Simulation summary

| formula | symmetry | system | method | result |
|---|---|---|---|---|
| monoclinic MgCaSrTeO6 | Pc | - | a hybrid's calculation of manganese's light (HSE06 ΔSCF on r2SCAN+U's structure, scaled to measurement) | photon energy of Mn(II) emission 1.955 eV |
| monoclinic manganese mercury chloride (MnHgCl2) | C2/m | (010) biaxial strain, ε = +1.6% | SOGGA11-X | magnetization M 0.0 μ_B/atom |
| SrAuGa | Pnma | (210) surface | r²SCAN | WF 3.0 eV |
| Zr2Ir | Pnma | - | r²SCAN | unscreened intraband plasma energy 3.18 eV; smallest principal Drude plasma energy ħω_p 2.86 eV; energy of the lowest plasmon mode 14.47 eV; solar-weighted absorptance of an optically thick sample 47 %; VLT (10 nm film) 25 %; hyperbolic bandwidth 0.00 eV |